Crystal  Symmetry  Case  Theory  Remark  Result  experiment
cryolite-type Na3VF6  -  -  r²SCAN+U  -  field gradient Vzz (V) 8.78 ×10²¹ V/m²; field gradient's asymmetry (V) 0.30; quadrupole coupling size (V) 11.0 MHz; highest NQR line (V) 2.34 MHz  -
monticellite (CaMgSiO4)  -  -  derived from diffusion Monte Carlo on cohesion (with LDA's fixed nodes) and from the RPA on formation and cohesion (on r²SCAN's orbitals)  -  shortfall of the RPA's cohesive energy 0.31 eV per atom  -
FrRbSeO3  P-3m1  -  HSE06  -  calculated least direct gap 5.70 eV; calculated band gap with spin-orbit coupling 5.48 eV; calculated least direct gap with spin-orbit coupling 5.67 eV  -
CuMg2GaS4 (102)  #121  -  r2SCAN  -  surface energy 0.64 J/m2  -
MnIn2F6  #2  -  r²SCAN+U  -  distance to the next valence band of its spin 0.21 eV  -
SbPO4  #11  substitutional S on the O site, site 2e at 0.39 0.25 0.55  r²SCAN+rVV10 with HSE06 band edges  further charges may be stable  emission width at 300 K (electron capture at charge +1) 0.64 eV  -
AgCdVO4  #62  -  r²SCAN+rVV10  -  volume 13.2 Å³/atom  volume = 13.29 Å³/atom (diffraction)
SrMg11Pt  #12  substitutional Ba on the Sr site, 1 in 4  OFR2  -  density of states within about 0.4 eV of the Fermi level 0.496 states/eV per atom  -
SrSnSeTe  #25  -  HSEsol  -  calculated band gap 0.70 eV  -
Ba3GdScS6  #167  -  r²SCAN+rVV10 shifted to the HSE06 gap  -  refractive index at long wavelengths 2.33; electronic permittivity 5.43; refractive index at 589 nm 2.47; birefringence at long wavelengths 0.115; birefringence at 589 nm 0.176; Abbe number 11  -
Si(110) with a TbNiSb(110) overlayer  -  -  r²SCAN+rVV10 with HSE06 band edges  4f levels left out  valence offset (film less substrate) 0.278 eV; conduction offset (film less substrate) -0.391 eV  -
C4H12Cu2F4N2O4  #15  -  r²SCAN+rVV10  -  elastic constant (C11) 44.1 GPa; elastic constant (C12) 14.7 GPa; elastic constant (C13) 12.1 GPa; elastic constant (C22) 63.8 GPa; elastic constant (C23) 22.5 GPa; elastic constant (C33) 28.7 GPa  -